First-principles data

Compound & Symmetry & Case & Functional & Remark & Result & measured \\
\hline
TiNiIn$_{5}$ & P4/mmm & - & r2SCAN meta-GGA & - & nearest-neighbour Ni–In distance 2.69 angstrom; first-neighbor distance r(In–In) 2.93 angstrom; nearest-neighbour Ti–In distance 3.06 angstrom & - \\
GaAl$_{4}$As$_{5}$ & I$\bar{4}$m2 & (100) slab, 4.0 Å slab & HSE06 hybrid DFT & - & mean NN distance 2.389 angstrom; film thickness (nucleus to nucleus) 2.588 angstrom; shortest interatomic distance d$_{min}$ 2.386 angstrom & - \\
W2Mo3S9Se & - & neutral Se-on-S antisite (site 1 of 9) in a sheet, 30-atom cell, from the pure elements & PET-OMat-S (machine-learned potential) & - & defect formation energy 0.3 eV & - \\
Cs$_{2}$UO$_{2}$Cl$_{4}$ & C2/m & electron carriers & HSE06 + SOC & The electrons are so heavy that they may hop rather than move in bands, which the calculation assumes & Seebeck coefficient (1e+18 cm⁻³ doping, 900 K) -782 μV K⁻¹; Seebeck coefficient (1e+19 cm⁻³ doping, 900 K) -583 μV K⁻¹; Seebeck coefficient (1e+20 cm⁻³ doping, 900 K) -384 μV K⁻¹; Seebeck coefficient (1e+21 cm⁻³ doping, 900 K) -178 μV K⁻¹ & - \\
YSi2TaS8 & I-4m2 & - & r2SCAN meta-GGA & - & static dielectric constant 19 & - \\
Ni$_{3}$Sn & P6$_{3}$/mmc & pressurized to 4 GPa & OFR2 & - & calculated electronic band gap 0.0 eV & Ni3Sn (P63/mmc) at ambient pressure: band gap 0 eV (a metal, no gap) \\
RbOH & Cmc2$_{1}$ & - & AFQMC on cohesion (against r2SCAN) & - & AFQMC correction to E$_{coh}$ 0.04 eV/atom & - \\
Co$_{6}$PtGe$_{4}$ & P3m1 & ε$_{biax}$ = +3% in the (0001) plane & PBEsol+DMFT & - & largest long-lived d-shell local moment in the paramagnetic state 1.102 μB; largest instantaneous d-shell magnetic moment 1.680 μB; quasiparticle mass enhancement 2.031 & - \\
SrLaAgSe2S & Cmcm & Zr on La's site & r2SCAN+rVV10 with HSE06 band edges & further charges may be stable & number of singly occupied orbitals in the +1 charge state 0.00; number of singly occupied orbitals in the 0 charge state 1 & - \\
Na2LiHgF6 & P1 & - & r2SCAN shifted to the HSE06 gap & - & RI at 589 nm (55° from the c axis) 1.25; refractive index n at 52° from [010] (λ = 589 nm) 1.91; principal refractive index at 589 nm (21° from a) 2.03 & - \\
LaTi0.125Y0.875O3 & Pnma & random alloy & HSE06 hybrid DFT & - & calculated electronic band gap 2.8 eV & - \\
TaRuSb(110) deposited on cubic CdSe(110) & - & - & r2SCAN+rVV10 with HSE06 band edges & - & E$_{v}$(TaRuSb) - E$_{v}$(CdSe) 1.46 eV; E$_{c}$(TaRuSb) - E$_{c}$(CdSe) 1.32 eV & - \\